Computed values

compound  space group  experiment  functional  E_f [eV atom⁻¹]
TaMo3  P4/mmm  -  GGA-PBE  -0.12
tetragonal Cu2MgBr4  P-42m, #111  -  r²SCAN+rVV10  -0.86
rhombohedral GdLuO3  R-3, #148  -  r²SCAN  -3.74
BaMo6S8  R-3  -  GGA-PBEsol  -0.99
monoclinic LuBi3O4Se2  Cm, #8  -  r²SCAN+rVV10  -1.67
Tm2Te4O11  C2/c  -  r²SCAN+rVV10  -2.09
tetragonal MgCuSn  P4/nmm, #129  -  r²SCAN  -0.13
cubic CsFe2F6  -  -  GGA-PBE  -2.34
trigonal Na3BaSrN  P3m1, #156  -  r²SCAN  -0.31
Sc6Be3Si8  P-62m  -  r²SCAN  -0.64
cubic DyTl3  Pm-3m, #221  formation enthalpy = -32.6 kcal/mol (AuCu3 type, 298 K, DTA)  r²SCAN  -0.29
rhombohedral Ra2LaBiO6  R-3, #148  -  r²SCAN  -2.55
monoclinic IrBi2  P21/c, #14  -  r²SCAN  0.00
orthorhombic CrTeI  Pmmn, #59  -  GGA-PBE  -0.31
CsBSe2  C2/c  -  r²SCAN+rVV10  -0.79
α-HIO3  -  formation enthalpy = -230.1 kJ/mol, or -0.477 eV/atom (single crystal, 298 K)  r²SCAN+D4  -0.49
triclinic Na2Fe5F12  P-1, #2  -  r²SCAN+U  -2.58
hexagonal ZrRu6P4  P-6m2, #187  -  r²SCAN  -0.78
NaF·3H2O  Cm  -  r²SCAN+rVV10  -1.39
γ-PdCl2  -  PdCl2 (phase not stated): formation enthalpy = -40.5 kcal/mol, or -0.585 eV/atom (298 K)  rev-vdW-DF2  -0.61
tetragonal TiNiZn  I4mm, #107  -  r²SCAN  -0.30
TlF-I  P4/nmm, #129  TlF (Pbcm): formation enthalpy = -324.7 kJ/mol (298 K)  r²SCAN+rVV10  -1.87
hexagonal HfMo2  P63/mmc, #194  HfMo2 (Fd-3m): formation enthalpy = -19.2 kJ/mol (powder, high-temperature direct synthesis calorimetry)  GGA-PBE  -0.14
tetragonal KInSe2  I4/mcm, #140  -  LDA  -0.91